First-principles data

When ZrTi2TaGe2 (P4mm, tetragonal) is calculated with optPBE-vdW, the density of states within about 0.2 eV of the Fermi level is 0.749 states/eV per atom. When hauerite (manganese disulfide) is calculated with HSE06+D3 (remark: D3 may have made this false), the spin moment of Mn is 4.36 μB. In experiments on it, the ordered moment is 5 μB (for Mn, 4.2 K). When a rhombohedral PdCoO2(0001)/orthorhombic PbBi2S4(001) stack, coincidence cell 2 is calculated with r2SCAN+rVV10 (remark: this method failed a lab check: work of separation), the work of separation is 2.64 J/m². We ran PBEsol on Al5C3N (P63mc) (-0.5% uniaxial strain along [11-20]) and found that its lowest optical phonon at the zone centre (negative if imaginary) is 80.40 cm⁻¹, its mean electronic relative permittivity is 7.255 and its long-wavelength refractive index (mean over directions) is 2.694. When the (010) surface of Cd(OH)F (cadmium hydroxyfluoride) (Pnma, orthorhombic) is calculated with r2SCAN+rVV10, the surface semilocal ionisation energy is 6.93 eV and the surface semilocal electron affinity is 4.44 eV. When K2NaIrH6 (Fm-3m) is calculated with MVS, the computed band gap is 3.59 eV. When BeS (P63mc) (at 600 K) is calculated with r2SCAN, the median free path (heat carriers) is 51 nm, the median speed (heat carriers) is 4.6 km/s and the median lifetime (heat carriers) is 11 ps. We ran r2SCAN+rVV10 on Y5SbSe4 (Immm, orthorhombic) and found that its states at the Fermi level per eV per atom of its element (Y 4d) is 0.78, its states at the Fermi level per eV per atom of its element (Sb 5s) is 0.007, its states at the Fermi level per eV per atom of its element (Sb 5p) is 0.12 and its states at the Fermi level per eV per atom of its element (Se 4p) is 0.077. We ran r2SCAN on Ca5AuSn4 (P4/mmm) and found that its colour CIELAB (L*) is 82, its colour CIELAB (a*) is 2, its colour CIELAB (b*) is 21 and its colour CIELAB (C*) is 21. When the (010) surface of AgCd2BS4 (Pmn21) is calculated with r2SCAN, the surface ionization energy is 6.51 eV. We ran r2SCAN on LaCo3 (Pmmn, orthorhombic) and found that its resistivity times mean free path along worst axis is 63.6 ×10⁻¹⁶ Ω m². We ran r2SCAN+rVV10 on glassy (Ta2O5)0.636(Al2O3)0.234(ZrO2)0.131 (remark: a learned potential made the glass; this method failed its lab check; its conductivities tend to be low) and found that its Allen-Feldman thermal conductivity (600 K) is 0.852 W/(m K). When CoSbTe (Pmn21, orthorhombic) is calculated with r2SCAN, the mean Bader charge (Co) is -0.05 e, the mean Bader charge (Sb) is 0.24 e and the mean Bader charge (Te) is -0.19 e. When the monoclinic calcium pyroniobate(001) surface (outermost layer CaO, subsurface O, from the bulk band edges) is calculated with r2SCAN, the surface electron affinity is 2.95 eV. We ran r2SCAN on Ca2Ag3AsO6 (C2/m, monoclinic) and found that its mean Bader charge (Ag) is 0.50 e, its mean Bader charge (Ca) is 1.58 e, its mean Bader charge (As) is 2.82 e and its mean Bader charge (O) is -1.25 e. When Sc2PdNi3Al2 (P3m1, trigonal) is calculated with r2SCAN (remark: doubtful: the average over energy may be far from the value at the Fermi level itself, and can even change the other way), the density of states within about 0.2 eV of the Fermi level is 0.695 states/eV per atom. When 4H-SiC with an amorphous Si0.9Ba0.1O1.9 overlayer is calculated with dielectric-dependent PBE0 (remark: a learned potential made the glass), the computed insulator gap is 8.278 eV. We ran r2SCAN+rVV10 with HSE06 band edges on the TaS2/monolayer BiOI contact (remark: this method failed a lab check: a barrier's change between two contacts, against spectra) and found that its electron barrier is 1.20 eV and its hole barrier is 0.851 eV. When Y2Ni3RuSi4 (P-4m2, tetragonal) is calculated with r2SCAN, the permittivity at 633 nm (ε1) is -1.8 and the permittivity at 633 nm (ε2) is 15. When Li12PuN6 (R-3, rhombohedral) is calculated with HSE06, the computed least direct gap is 2.19 eV. When Sc4Te5S (C2/m) (at 300 K) is calculated with r2SCAN+rVV10, the cubic forces at classical thermal displacements percent of harmonic is 20, the four phonon percent of heat carrying phonons scattering is 7 and the tunnelling percent of conductivity is 5. When LaSnBi (P4/nmm, tetragonal) is calculated with r2SCAN, the magnetic moment is 0.00 μB/atom. When La2CdO4 (Cmce) (on the lattice of La2CuO4) is calculated with HSE06, the computed band gap is 2.27 eV. When AgIn4AlSe8 (P-42m, tetragonal) is calculated with r2SCAN and r2SCAN+rVV10, the electronic permittivity is 6.91, the ionic permittivity is 3.71, the refractive index is 2.63, the birefringence is 0.012, the reflectance below the gap is 0.201 and the electronic polarisability is 61.3 Å³ per formula unit. When NaLa2CsTe4 (P2/m, monoclinic) is calculated with r2SCAN, the volume is 40.7 Å³/atom. When AuGe2 (C2/c, monoclinic) is calculated with MACE-MPA-0 (machine-learned potential), the volume is 19.3 Å³/atom. When the (110) surface of ScBiSe (P4/nmm) (5.4 Å film) is calculated with HSE06 (remark: doubtful: it includes the strain energy of another functional's geometry), the surface energy is 0.39 J/m2. When Ni2MnGeO6 (Pna21, orthorhombic) is calculated with r2SCAN+U, the formation energy is -1.61 eV/atom. When Rb3Pd2F7 (I4/mmm, tetragonal) is calculated with r2SCAN, the nearest neighbours (Pd–F) is 2.15 Å and the nearest neighbours (Rb–F) is 2.76 Å. When Mg2NiNb2O8 (C2/c) is calculated with r2SCAN+U, the electron effective mass is 5.00 m_e. When Cu2HgSnTe2S2 (Fmm2, orthorhombic) is calculated with r2SCAN+rVV10, the shear modulus is 19.5 GPa, the Young's modulus is 52.8 GPa, the Poisson ratio is 0.35, the density is 6.31 g/cm³, the hydrostatic bulk modulus is 59.5 GPa and the universal anisotropy index is 0.86. We ran r2SCAN on Nb4NiSi (P4/mcc, tetragonal) and found that its highest phonon frequency is 442 cm-1, its mean phonon frequency is 208 cm-1, its Debye temperature of the mean phonon frequency is 400 K, its widest phonon gap is 0 cm-1, its zero point energy is 38.7 meV/atom and its isochoric specific heat at 298 K is 0.297 J/(g K). Experimentally, Nb4NiSi (P4/mcc) has a Debye temperature of 415 K (calorimetric, heat capacity).